Computed values

With r²SCAN, we obtain for ordered Hf0.25Zr0.75Zn (P4/mmm, tetragonal) a calculated E_g of 0.0 eV.
Calculations on CaFe2Si4O12 (C2, monoclinic) with r²SCAN+U yield an rms atomic displacement of calcium per Cartesian direction at 298 K of 0.085 angstrom, an rms atomic displacement of iron per Cartesian direction at 298 K of 0.067 angstrom, an rms atomic displacement of silicon per Cartesian direction at 298 K of 0.063 angstrom and an rms atomic displacement of oxygen per Cartesian direction at 298 K of 0.080 angstrom.
With r²SCAN, we obtain for MnRhP2 (Pmc21, orthorhombic) a DOS at the Fermi level of 0.38 per eV per atom.
With r²SCAN, we obtain for Ti2VSe4 (Cm, monoclinic) a single-crystal elastic constant C11 of 123 GPa, a single-crystal elastic constant C12 of 36.2 GPa, a single-crystal elastic constant C13 of 37.8 GPa, a single-crystal elastic constant C22 of 115 GPa, a single-crystal elastic constant C23 of 42.0 GPa and a single-crystal elastic constant C33 of 130 GPa.
With SOGGA11, we obtain for CaPd2Zn2 (Fmmm, orthorhombic) a near-Fermi-level density of states (DOS, window half-width ≈ 0.4 eV) of 0.363 states/eV per atom.
Calculations on BaIrSb2 (Cmcm) with r²SCAN+rVV10 yield an intraband plasma frequency of 3.54 eV, a Fermi-surface rms average of v_F of 5.98 ×10⁵ m/s, a figure of merit ρ_0λ of 24.6 ×10⁻¹⁶ Ω m², a lowest plasma frequency ω_p of 2.72 eV, a maximum plasma frequency of 4.52 eV and a ρλ product along the best axis of 16.4 ×10⁻¹⁶ Ω m².
Calculations on Hf3ZrSn2C2 (P3m1, trigonal) with r²SCAN yield a DOS at the Fermi level of 0.37 per eV per atom.
Calculations on amorphous In91Mg9 oxide with r²SCAN+rVV10 (remark: a learned potential made the glass) yield a constant-volume specific heat (harmonic approximation, 500 K) of 0.430 J g⁻¹ K⁻¹ and a constant-volume specific heat (harmonic approximation, 600 K) of 0.442 J g⁻¹ K⁻¹.
With HLE17, we obtain for Bi_Mo (site 4 of 4) in ordered MoS1.5Te0.5 (Pmm2, orthorhombic) (1 in 8) (remark: doubtful) a total magnetic moment per cell of 0.036 μB and a max. atomic spin moment m_s of 0.042 μB.
With r²SCAN+rVV10 with HSE06 band edges, we obtain for V_Se in Ag2MgSnSe4 (I-4, tetragonal) (in the growth that favours it most) (remark: further charges may be stable) an energy of defect formation with the Fermi level at the gap centre of 1.87 eV.
With r²SCAN+rVV10, we obtain for ZnHfCl6 (P-31c, trigonal) a principal EFG component V_zz at the Zn site of -0.058 ×10²¹ V/m², an asymmetry parameter η of the Zn EFG tensor of 0.00, a size of the Zn NMR quadrupolar coupling C_Q of 0.171 MHz, a highest nuclear quadrupole resonance frequency of zinc of 0.051 MHz, a principal EFG component V_zz at the Hf site of 1.32 ×10²¹ V/m² and an asymmetry parameter η of the Hf EFG tensor of 0.00.
Calculations on CoAu2F8 (C2/m, monoclinic) with r²SCAN+U+rVV10 yield a DOS at the Fermi level of 0.15 per eV per atom.
With r²SCAN+rVV10, we obtain for C4H6CuO6 (P21/c, monoclinic) a rigidity modulus of 13.7 GPa, a Young's modulus E of 32.5 GPa, a Poisson coefficient of 0.19, a theoretical density of 2.39 g cm⁻³, a bulk modulus of 13.8 GPa and an elastic anisotropy index Aᵁ of 4.8.
With r²SCAN, we obtain for CaTiS3 (P1, triclinic) an E_form of -1.8 eV atom⁻¹.
With r²SCAN, we obtain for SrPt2Al5 (Immm, orthorhombic) an interband imaginary permittivity ε″ at 3 eV of 13 and an interband imaginary permittivity ε″ at 5 eV of 6.7.
In experiments on Ga0.25Al0.75N (alloy, P63mc), the band gap is 5.2 eV (film, doped, 295 K, photoluminescence). Calculations on ordered Ga0.25Al0.75N (Pmn21, orthorhombic) with evGW0 from r²SCAN yield a lowest direct quasiparticle bandgap at the evGW₀ level of 5.79 eV.
Calculations on Co_Sr in BaSr2As2 (P-3m1, trigonal) (in the growth that favours it most) with r²SCAN+rVV10 with HSE06 band edges yield an energy of defect formation with the Fermi level at the gap centre of 2.20 eV.
With r²SCAN, we obtain for AgAu2In2 (P4/mbm, tetragonal) a reflectance at a wavelength of 450 nm of 82 %, a reflectance at a wavelength of 550 nm of 83 %, a reflectance at a wavelength of 633 nm of 83 % and a reflectance at a wavelength of 650 nm of 83 %.
With r²SCAN, we obtain for Hf2MnFe (P4/mmm, tetragonal) a 5d orbital population per Hf atom (occupied states) of 3.2, an occupied Hf 5d band center relative to the Fermi level of -2.13 eV, a 3d orbital population per Mn atom (occupied states) of 5.7, an occupied Mn 3d band center relative to the Fermi level of -2.53 eV, a 3d orbital population per Fe atom (occupied states) of 6.8 and an occupied Fe 3d band center relative to the Fermi level of -1.88 eV.
With r²SCAN, we obtain for Pd4AgZn5 (P4/mmm, tetragonal) a ρλ figure of merit along the worst transport axis of 12.8 ×10⁻¹⁶ Ω m².
With GGA-PBEsol, we obtain for Nb2CuCS2 (P3m1, trigonal) (-1.5% biaxial strain in the (11-20) plane) a near-Fermi-level density of states (DOS, window half-width ≈ 0.2 eV) of 0.270 states/eV per atom, an elastic strain energy of 6.889 meV per atom and an average of the two in-plane principal stresses (tension taken as positive) of -5.175 GPa.
Calculations on Na2PuAgSb2 (Pmc21) with r²SCAN+rVV10 yield a DOS at the Fermi level of 0.23 per eV per atom.
With r²SCAN, we obtain for La2PdPtZn4 (Amm2) a small-sphere absorption in water over the 400–700 nm range of 17 μm²/μm³ and a small-sphere absorption in water over the 700–1350 nm range of 6.1 μm²/μm³.
Calculations on CrMnIr6 (P-6m2) with r²SCAN yield a principal EFG component V_zz at the Cr site of -0.52 ×10²¹ V/m², an asymmetry parameter η of the Cr EFG tensor of 0.25, a size of the Cr NMR quadrupolar coupling C_Q of 1.87 MHz, a highest nuclear quadrupole resonance frequency of chromium of 0.944 MHz and a principal EFG component V_zz at the Mn site of 1.06 ×10²¹ V/m².